* BaGd3O4N (space group Cmc21): DFT-PBE largest atomic moment 6.78 μB, magnetisation 0.00 T, lead of parallel spins over the best other order -7 meV per magnetic atom
* Pt: DFT-PBE density of states within about 0.2 eV of the Fermi level 1.873 states/eV per atom, mean Fermi velocity 4.070 10⁵ m/s
* Rb2PtH6 (space group Fm-3m): r2SCAN+rVV10 density 4.15 g/cm³, energy above competing phases -107 meV/atom, cohesive energy 2.89 eV/atom
* BaAgSb (space group P63/mmc): DFT-HSE06 net magnetic moment 0.00 μB per atom
* FeCoP3Se (space group P-1): DFT-r2SCAN density 5.77 g/cm³, energy above competing phases 50 meV/atom, cohesive energy 4.11 eV/atom
* PdS (space group P63/mmc): DFT (LDA) lowest optical phonon at the zone centre (negative if imaginary) 96.57 cm⁻¹
* TeSeO4 (space group Ima2): DFT-r2SCAN volume 15.7 Å³ per atom [expt.: TeSeO4 (P1): volume 15.14 Å³/atom (diffraction)]
* B2 ScCu (space group Pm-3m): AM05 volume 16.4 Å³ per atom [expt.: volume 17.26 Å³/atom (diffraction)]
* CsLiZnS2 (space group I-4m2): at 0 K, r2SCAN+rVV10 largest clamped Pockels coefficient r 1.11 pm/V, largest clamped n³r 10.2 pm/V, clamped n³r over the permittivity along the field in the best direction 1.37 pm/V
* LiMoO3Cl (space group P21/m): r2SCAN+D4 calculated band gap 1.42 eV
* BiI3 (space group R-3c): perturbation theory for the dielectric response (r2SCAN) electronic permittivity behind the polarons 7.81
* GeSSe (space group P3m1), isolated sheet, 2 layers: PBE+D3(BJ) cleavage energy 0.38 J/m²
* anatase-type ZrO2: rigid-ion Morse (force field) volume 14.2 Å³ per atom [expt.: ZrO2 (P21/c): volume 11.70 Å³/atom (diffraction)]
* Na2ZnBr4 (space group Pmn21): DFT-PBEsol calculated band gap 3.55 eV
* In4Ga2P3As3 (space group Cm): DFT-PBE lattice constant a 18.33 Å, lattice constant b 4.187 Å, lattice constant c 8.359 Å, density 4.873 g/cm³, mean distance to the nearest neighbour 2.524 Å, β of the conventional cell 103.2 °
* V3SBr7 (space group P3m1): DFT-HSE06 narrowing of the HSE06 gap on aligning the spins 0.17 eV, HSE06 gap with parallel spins 2.18 eV